cadmium dichloride [R3̄m, #166] by HSE06 hybrid DFT -> calculated smallest direct band-gap energy Eg,dir 5.05 eV; vs experimental value: band gap = 6.4 eV (single crystal, near-normal-incidence reflectance)
LuYCBr2 [P3m1], temperature: 300, bands: hse06, carriers: electrons, doping: 19 by r2SCAN's bands fitted to HSE06's (with spin-orbit coupling) -> band gap used in the calculation (HSE06 with spin-orbit coupling) 1.47 eV